With PBEsol + spin-orbit coupling, we obtain for Ba4RhAuZn2 in P-6m2 an electron phonon coupling lambda of 0.17, a three lowest branches share of lambda of 25 %, a superconducting temperature of 0.00 K, a superconducting temperature anisotropic of 0.00 K, a Sommerfeld coefficient with phonon enhancement of 8.2 mJ/(K² mol of formula units) and a states of both spins at Fermi level of 0.37 per eV per atom.
With DFT-HSE06, we obtain for AsLaRu$_2$Si in I4mm, No. 107 (remark: doubtful: it includes the strain energy of another functional's geometry) a formation energy of -1.06 eV/atom.
With r2SCAN+rVV10, we obtain for a Se$_2$TeY$_2$(011) slab in Immm, No. 71 a surface ionization energy of 5.82 eV.
With HSE06 + spin-orbit coupling, we obtain for holes in M-Nb2O5 in I4/mmm (remark: The holes are so heavy that they may hop rather than move in bands, which the calculation assumes) a Seebeck coefficient at 900 K (doping 1e+18 per cm³) of 826 μV/K, a Seebeck coefficient at 900 K (doping 1e+19 per cm³) of 628 μV/K, a Seebeck coefficient at 900 K (doping 1e+20 per cm³) of 429 μV/K and a Seebeck coefficient at 900 K (doping 1e+21 per cm³) of 227 μV/K.
With DFT-HSE06, we obtain for O vacancy in CaSe2O5 in Pbca (site 8c at 0.24 0.13 0.77) a transition level above valence band (+2/+1) of 1.44 eV, a transition level below conduction band (+2/+1) of 3.46 eV, a transition level above valence band (+1/0) of 1.54 eV and a transition level below conduction band (+1/0) of 3.36 eV.
Calculations on thallium bismuth mercury bromide (TlBiHg$_2$Br$_4$) in Cm, No. 8 with r2SCAN+rVV10 yield a mean Bader basin volume (Tl) of 31.7 Å³, a mean Bader basin volume (Bi) of 22.4 Å³, a mean Bader basin volume (Hg) of 32.7 Å³ and a mean Bader basin volume (Br) of 36.2 Å³.
Calculations on CaLa$_5$Ag$_4$ intermetallic in P4/mmm, No. 123 with DFT-r2SCAN yield a nearest neighbours (La–Ag) of 3.27 Å and a nearest neighbours (Ca–Ca) of 3.81 Å.
With r2SCAN + spin-orbit coupling, we obtain for hole transport in Ag2CuTaTe4 in #111 a highest power factor over relaxation time (with a coefficient of at least 100 microvolt per K, 300 K) of 5.1 ×10¹⁰ W/(m K² s).
With DFT-r2SCAN, we obtain for titanium manganese hydride (TiMnH) in R3, No. 146 a density of 5.22 g/cm³, a cohesive energy of 3.63 eV/atom and a states at Fermi level of 0.28 per eV per atom.
Calculations on antisite Zn on the Pt sublattice (Zn$_{Pt}$) in barium zinc platinum oxide (Ba$_3$ZnPtO$_6$) in R-3c, No. 167 with DFT-HSE06 (remark: further charges may be stable) yield a transition level above valence band (0/-1) of 0.70 eV, a transition level below conduction band (0/-1) of 3.62 eV, a transition level above valence band (-1/-2) of 0.79 eV and a transition level below conduction band (-1/-2) of 3.52 eV.
Calculations on silver indium fluoride (Ag$_4$InF$_7$) in P-1, No. 2 with DFT-r2SCAN yield an elastic constant (C24) of -3.3 GPa, an elastic constant (C25) of 9.2 GPa, an elastic constant (C26) of -2.9 GPa, an elastic constant (C34) of -5.0 GPa, an elastic constant (C35) of 15.1 GPa and an elastic constant (C36) of 0.0 GPa.
With HSE06+BSE, we obtain for monoclinic indium orthoniobate (at 4 GPa) a binding energy of the lowest direct exciton of 0.545 eV, an energy of the lowest bright exciton of 4.602 eV and a refractive index at 589 nm with excitons of 2.296.
Calculations on nickel cobalt tin fluoride (NiCoSnF$_6$) in P312, No. 149 with r2SCAN+U yield a bulk over shear modulus of 3.33, a longitudinal sound speed of 4.89 km/s, a transverse sound speed of 2.26 km/s, a mean sound speed of 2.55 km/s, a Debye temperature of 315 K and a minimum lattice thermal conductivity of 0.90 W/(m K).
With r2SCAN+U shifted to the HSE06 gap, we obtain for ferrous fluoride (FeF$_2$) in C2/m, No. 12 a refractive index at 589 nm (nearly perpendicular to the ab plane) of 1.53, a refractive index at 589 nm (along b) of 1.55 and a refractive index at 589 nm (at 6° from a) of 1.55. Measurements on FeF2 (tetragonal, P42/mnm) find a refractive index of 1.514 (single crystal, at 589 nm, in the basal plane, 298 K).
Calculations on sodium boride (NaB$_{15}$) in Imma, No. 74 with BLYP yield a lattice constant a of 5.877 Å, a lattice constant b of 10.321 Å and a lattice constant c of 8.512 Å. When it is measured, a = 5.847, b = 10.298, c = 8.415 Å (diffraction, on the paper's own axes).
Calculations on Hf8MnCo2 in C2/m with DFT-r2SCAN yield a mean interband ε2 from 800 to 2500 nm of 30.